Task: estimate the r²SCAN result for La2Cu5Zn12 [R-3m].
Answer: energy above hull 20 meV/atom, cohesive energy 2.63 eV/atom, states at Fermi level 0.39 per eV per atom, unenhanced Sommerfeld coefficient 17.3 mJ/(mol K²) and density 7.74 g/cm³

Q: What does r²SCAN+U give for Sr2MnUO6 [P21/c]?
A: The vibrational entropy (50 K) is 20 J/(mol K), the vibrational entropy (100 K) is 71 J/(mol K), the vibrational entropy (200 K) is 171 J/(mol K), the vibrational entropy (298 K) is 249 J/(mol K), the vibrational entropy (600 K) is 407 J/(mol K) and the vibrational entropy (1000 K) is 531 J/(mol K).

Q: What does r²SCAN give for Ba2Mg4In3Ga [#115]?
A: The energy above hull is 67 meV/atom, the cohesive energy is 2.44 eV/atom, the states at Fermi level is 0.57 per eV per atom, the unenhanced Sommerfeld coefficient is 13.4 mJ/(mol K²) and the density is 4.49 g/cm³.

Task: estimate the r²SCAN result for SrCu2Ge [#194].
Answer: energy above hull 66 meV/atom, cohesive energy 3.66 eV/atom, states at Fermi level 0.33 per eV per atom, unenhanced Sommerfeld coefficient 3.12 mJ/(mol K²) and density 5.88 g/cm³

Q: What does r²SCAN give for ZrTiAgAu [P4mm]?
A: The energy above hull is 45 meV/atom, the cohesive energy is 4.47 eV/atom, the states at Fermi level is 0.57 per eV per atom, the unenhanced Sommerfeld coefficient is 5.40 mJ/(mol K²), the density is 9.94 g/cm³ and the formation energy with spin-orbit coupling is -0.318 eV/atom.

Q: What does r²SCAN give for Li4PdGaO6 [#5]?
A: The energy above hull is 48 meV/atom, the cohesive energy is 4.19 eV/atom, the states at Fermi level is 0.37 per eV per atom, the unenhanced Sommerfeld coefficient is 10.3 mJ/(mol K²) and the density is 4.72 g/cm³.

Task: estimate the PBEsol+DMFT result for RuFeAl2 [#225].
Answer: electronic heat capacity coefficient γ 19.952 mJ/(mol K²)

Q: What does r²SCAN+U give for nickel selenate (NiSeO4) [#63]?
A: The isochoric heat capacity (50 K) is 13.8 J/(mol K), the isochoric heat capacity (100 K) is 43.8 J/(mol K), the isochoric heat capacity (200 K) is 85.8 J/(mol K), the isochoric heat capacity (298 K) is 108.0 J/(mol K), the isochoric heat capacity (600 K) is 135.0 J/(mol K) and the isochoric heat capacity (1000 K) is 144.0 J/(mol K).

Q: What does r²SCAN give for Li3CuU2S6 [#2]?
A: The energy above hull is 43 meV/atom, the cohesive energy is 4.61 eV/atom, the states at Fermi level is 0.18 per eV per atom, the unenhanced Sommerfeld coefficient is 4.9 mJ/(mol K²), the density is 5.08 g/cm³ and the formation energy with spin-orbit coupling is -1.506 eV/atom.

Q: What does PBEsol+DMFT give for a (100)-oriented Ir2CoZn surface [#119] (9.2 Å film)?
A: The electronic heat capacity coefficient γ is 22.728 mJ/(mol K²).

Task: estimate the r²SCAN, quasi-harmonic to first order, at constant pressure, with the electrons' part, if any result for scandium arsenate (ScAsO4) [#65].
Answer: heat capacity at constant pressure at 300 K by r2SCAN 108.6 J/(mol K)

Task: estimate the a learned potential, harmonic, at constant volume, on a structure that the potential relaxed and DFT didn't result for almandine garnet Fe3Al2Si3O12 (element: Fe).
Answer: harmonic heat capacity at 298 K by a learned potential 330 J/(mol K)
Experimentally, it has a heat capacity of 356 J/(mol K) (almandine (garnet)).

Q: What does PBEsol+DMFT give for ZrMoGe4 [Cmmm]?
A: The electronic heat capacity coefficient γ is 5.610 mJ/(mol K²).

Task: estimate the r²SCAN result for BaLa2O4 [#63].
Answer: isochoric heat capacity (50 K) 40.6 J/(mol K), isochoric heat capacity (100 K) 88.9 J/(mol K), isochoric heat capacity (200 K) 137.9 J/(mol K), isochoric heat capacity (298 K) 155.4 J/(mol K), isochoric heat capacity (600 K) 169.4 J/(mol K) and isochoric heat capacity (1000 K) 172.9 J/(mol K)

Q: What does PBEsol+DMFT give for Zr2TiCo6Ge3 [#71]?
A: The electronic heat capacity coefficient γ is 81.58 mJ/(mol K²).

Task: estimate the PBEsol+DMFT result for V2Se3 [#167] (remark: not the ground state).
Answer: electronic heat capacity coefficient γ 27.545 mJ/(mol K²)

Task: estimate the r²SCAN result for Sc3Al5O12 [Ia-3d].
Answer: isochoric heat capacity (50 K) 20 J/(mol K), isochoric heat capacity (100 K) 96 J/(mol K), isochoric heat capacity (200 K) 248 J/(mol K), isochoric heat capacity (298 K) 340 J/(mol K), isochoric heat capacity (600 K) 446 J/(mol K) and isochoric heat capacity (1000 K) 478 J/(mol K)

Task: estimate the r²SCAN result for tetragonal copper cadmium germanium selenide (Cu2CdGeSe4).
Answer: isochoric heat capacity (50 K) 76.0 J/(mol K), isochoric heat capacity (100 K) 139.2 J/(mol K), isochoric heat capacity (200 K) 180.0 J/(mol K), isochoric heat capacity (298 K) 190.4 J/(mol K), isochoric heat capacity (600 K) 196.8 J/(mol K) and isochoric heat capacity (1000 K) 198.4 J/(mol K)

Task: estimate the r²SCAN result for Ni2Rh [#15].
Answer: energy above hull 4 meV/atom, cohesive energy 4.91 eV/atom, states at Fermi level 0.86 per eV per atom, unenhanced Sommerfeld coefficient 6.06 mJ/(mol K²) and density 10.31 g/cm³

Q: What does r²SCAN give for Mg2Rh3In [#65]?
A: The energy above hull is 9 meV/atom, the cohesive energy is 4.24 eV/atom, the states at Fermi level is 0.38 per eV per atom, the unenhanced Sommerfeld coefficient is 5.34 mJ/(mol K²) and the density is 8.52 g/cm³.

Q: What does r²SCAN+rVV10, harmonic give for Sc2AsTe [#194]?
A: The ratio of the lowest phonon gap's upper edge to its lower (1 if there is no gap) by r2SCAN is 1.08, the zero-point energy by r2SCAN is 32.2 meV per atom and the vibrational entropy at 298 K by r2SCAN is 128.4 J/(mol K).

Q: What does PBEsol+DMFT give for Sc2Mn4SiGeC2 [#38]?
A: The electronic heat capacity coefficient γ is 84.05 mJ/(mol K²).

Task: estimate the r²SCAN+rVV10 result for Ca4SbAs2 [#122].
Answer: energy above hull 57 meV/atom, cohesive energy 3.81 eV/atom, states at Fermi level 0.70 per eV per atom, unenhanced Sommerfeld coefficient 11.62 mJ/(mol K²), density 3.84 g/cm³ and formation energy with spin-orbit coupling -1.273 eV/atom

Q: What does r²SCAN give for Ag3Sn [#221]?
A: The mean linear thermal expansion coefficient at 300 K is 23.52 10⁻⁶/K, the mean Grüneisen parameter at 300 K is 2.901, the heat capacity at constant pressure at 300 K is 105.00 J/(mol K) and the entropy at 298.15 K is 190.68 J/(mol K).
Measurements on Ag3Sn (Pmmn) find a linear thermal expansion coefficient of 21 10⁻⁶/K (298 to 333 K) and a standard entropy of 187.5 J/(mol K) (298.15 K, solid-state EMF at 327-427 K).

Task: estimate the r²SCAN result for Ba3SrRu2O9 [#15].
Answer: isochoric heat capacity (50 K) 86 J/(mol K), isochoric heat capacity (100 K) 166 J/(mol K), isochoric heat capacity (200 K) 261 J/(mol K), isochoric heat capacity (298 K) 308 J/(mol K), isochoric heat capacity (600 K) 354 J/(mol K) and isochoric heat capacity (1000 K) 366 J/(mol K)

Task: estimate the r²SCAN result for the PtGa crystal.
Answer: volume change on forming from the elements -13.7 %, heat of formation -130.4 kJ/mol, energy above competing phases -11.0 kJ/mol, Young's modulus 168 GPa, bulk modulus 191 GPa and shear modulus 62 GPa

Q: What does r²SCAN+rVV10 give for amorphous Si84Ba16 oxide (remark: a learned potential made the glass)?
A: The vibrational entropy at 300 K is 1.98 k_B per atom and the zero-point energy is 97.3 meV/atom.

Task: estimate the r²SCAN+rVV10 result for LaYTe3 [#63].
Answer: isochoric heat capacity (50 K) 65.5 J/(mol K), isochoric heat capacity (100 K) 102.5 J/(mol K), isochoric heat capacity (200 K) 118.5 J/(mol K), isochoric heat capacity (298 K) 121.5 J/(mol K), isochoric heat capacity (600 K) 124.0 J/(mol K) and isochoric heat capacity (1000 K) 124.5 J/(mol K)

Task: estimate the r²SCAN result for Hf2MnFe [#123].
Answer: energy above hull 126 meV/atom, cohesive energy 5.20 eV/atom, states at Fermi level 1.11 per eV per atom, unenhanced Sommerfeld coefficient 10.48 mJ/(mol K²), density 11.49 g/cm³ and formation energy with spin-orbit coupling -0.055 eV/atom

Task: estimate the r²SCAN result for Y5Sc4Pt4 [#87].
Answer: energy above hull 53 meV/atom, cohesive energy 5.49 eV/atom, states at Fermi level 1.00 per eV per atom, unenhanced Sommerfeld coefficient 30.7 mJ/(mol K²), density 7.71 g/cm³ and formation energy with spin-orbit coupling -0.922 eV/atom

Task: estimate the r²SCAN result for MgZrPd4Zn2 [P4/mmm].
Answer: energy above hull 25 meV/atom, cohesive energy 4.00 eV/atom, states at Fermi level 0.43 per eV per atom, unenhanced Sommerfeld coefficient 8.16 mJ/(mol K²) and density 8.98 g/cm³

Q: What does r²SCAN give for HfPd6Cu [#123]?
A: The energy above hull is 26 meV/atom, the cohesive energy is 4.84 eV/atom, the states at Fermi level is 0.67 per eV per atom, the unenhanced Sommerfeld coefficient is 12.64 mJ/(mol K²), the density is 12.15 g/cm³ and the formation energy with spin-orbit coupling is -0.484 eV/atom.